{"formula": "TaSiAs", "sg": "#129", "xc": "DFT-PBE", "average volume per atom [A^3/atom]": 16.4, "measured": "volume 16.03 Å³/atom (diffraction)"}
{"formula": "Na7Pd4As", "sg": "P4/mmm", "xc": "DFT-r2SCAN", "mean imaginary relative permittivity ε″ due to interband transitions in the 800–2500 nm range": 15.1, "spectrally averaged (700–1350 nm) volume-normalised absorption of a small nanosphere in water [μm² per μm³]": 8.1, "spectrally averaged (400–700 nm) volume-normalised absorption of a small nanosphere in water [μm² per μm³]": 55.3}
{"formula": "Li3GaP2", "sg": "#64", "case": "gap: HSE06, wavelength: 589, thickness: 500", "xc": "r²SCAN+rVV10 with independent particles and HSE06's gap, where absorption reaches 1 per μm", "remark": "0.62 eV above the gap", "photon energy at α = 1 × 10⁴ cm⁻¹ [eV]": 2.57}
{"formula": "sudburyite (palladium monoantimonide)", "xc": "LAK", "remark": "doubtful", "DOS near E_F (about ±0.2 eV) [states/eV per atom]": 0.459, "mean magnitude of the group velocity on the Fermi surface [10⁵ m/s]": 7.921}
{"formula": "Zr2Ga3Sb", "sg": "#51", "xc": "DFT-r2SCAN", "average volume per atom [A^3/atom]": 19.9}
{"formula": "ε-dititanium nitride", "sg": "#136", "xc": "DFT-PBEsol", "phonon contribution to the basal-plane electrical resistivity at 300 K [μΩ cm]": 32.26, "e-ph resistivity at 300 K (I ∥ c) [μΩ cm]": 12.38, "total EPC strength λ": 0.317, "mean free path of electrons at 300 K [nm]": 6.362}
{"formula": "InB3N4", "sg": "#215", "xc": "DFT-PBEsol", "lowest zone-center optical phonon frequency (negative if imaginary) [cm-1]": 272.7}
{"formula": "smithsonite (ZnCO3)", "sg": "R-3c", "xc": "DFT-PBEsol", "average volume per atom [A^3/atom]": 9.3, "measured": "volume 9.39 Å³/atom (diffraction)"}
{"formula": "Lu7Cr5O18", "sg": "#14", "xc": "r²SCAN+U", "mass density [g/cm3]": 8.88, "E_compound − E_competing phases [meV atom⁻¹]": 27}
{"formula": "Cs2Cd2I5Br", "sg": "I4/mmm", "xc": "DFT (LDA)", "calculated E_g [eV]": 0.00}
{"formula": "Heusler Ni2HfAl", "xc": "PBEsol, quasi-harmonic to first order", "average linear thermal expansion coefficient at 300 K (PBEsol) [10⁻⁶/K]": 10.8, "DFT-PBEsol average linear TEC in the range 300–1000 K [10⁻⁶/K]": 11.4, "mode-averaged Grüneisen parameter at 300 K calculated with the PBEsol functional": 1.92}
{"formula": "Mg2HgS2Se", "sg": "P3m1", "xc": "DFT-PBEsol", "reciprocal of the direction-averaged inverse hole effective mass [mₑ]": 0.245, "modulus of rigidity (Hill average) [GPa]": 15.83, "Young's modulus (Voigt–Reuss–Hill average) [GPa]": 43.28, "single-crystal elastic constant C11 [GPa]": 81.93, "single-crystal elastic constant C12 [GPa]": 43.95}